Simulation summary

When TiSi (Pnma) is measured, the linear thermal expansion coefficient is 8.8 10⁻⁶/K (293 to 643 K), the heat capacity is 45.4 J/(mol K) (298 K) and the standard entropy is 49 J/(mol K) (orthorhombic, 298 K). When B27 TiSi is calculated with GGA-PBEsol, the lowest q = 0 optical phonon frequency ν_opt (minus sign if imaginary) is 170.7 cm-1, the directionally averaged linear coefficient of thermal expansion (CTE) at 300 K is 7.658 ppm/K, the macroscopic Grüneisen parameter at 300 K is 1.474, the heat capacity at constant pressure (300 K) is 42.70 J/(mol K) and the entropy at 298.15 K is 39.76 J/(mol K).
When VB2 (AlB2 type, P6/mmm) at ambient pressure is measured, the linear thermal expansion coefficient is 7.5 10⁻⁶/K. When VB2 (P6/mmm) at ambient pressure is measured, the linear thermal expansion coefficient is 7.6 10⁻⁶/K (300 to 1300 K), the linear thermal expansion coefficient is 4.7 10⁻⁶/K (in the basal plane, 300 K, high-temperature X-ray powder diffraction) and the heat capacity is 46.98 J/(mol K) (298 K). When AlB2-type VB₂ (P6/mmm) (at 15 GPa) is calculated with GGA-PBEsol, the lowest q = 0 optical phonon frequency ν_opt (minus sign if imaginary) is 524.0 cm-1, the directionally averaged linear coefficient of thermal expansion (CTE) at 300 K is 4.260 ppm/K, the CTE perpendicular to c at 300 K is 2.716 ppm/K, the α_c at 300 K is 7.349 ppm/K, the macroscopic Grüneisen parameter at 300 K is 1.393 and the heat capacity at constant pressure (300 K) is 43.20 J/(mol K).
Experiment gives Li1 Nb1 O3 (R3c) a linear thermal expansion coefficient of 11.1 10⁻⁶/K (polycrystal, 293 K), a linear thermal expansion coefficient of 7.6 10⁻⁶/K (single crystal, along c, 298 K) and a heat capacity of 93 J/(mol K) (single crystal, congruent composition). Experiment gives Li1 Nb1 O3 (trigonal, R3c) a linear thermal expansion coefficient of 15 10⁻⁶/K (in the basal plane, 298 K). We ran GGA-PBEsol on Li1 Nb1 O3 (P6₃) and found that its lowest q = 0 optical phonon frequency ν_opt (minus sign if imaginary) is 182.2 cm-1, its directionally averaged linear coefficient of thermal expansion (CTE) at 300 K is 8.287 ppm/K, its CTE perpendicular to c at 300 K is 9.241 ppm/K, its α_c at 300 K is 6.380 ppm/K, its macroscopic Grüneisen parameter at 300 K is 1.123 and its heat capacity at constant pressure (300 K) is 94.00 J/(mol K).
When As2 Ca1 Zn2 (P-3m1) is calculated with PET-OMAD-S (machine-learned potential), the lowest q = 0 optical phonon frequency ν_opt (minus sign if imaginary) is 71.11 cm-1, the directionally averaged linear coefficient of thermal expansion (CTE) at 300 K is 15.83 ppm/K, the CTE perpendicular to c at 300 K is 9.238 ppm/K, the α_c at 300 K is 29.01 ppm/K, the macroscopic Grüneisen parameter at 300 K is 1.508 and the heat capacity at constant pressure (300 K) is 121.55 J/(mol K).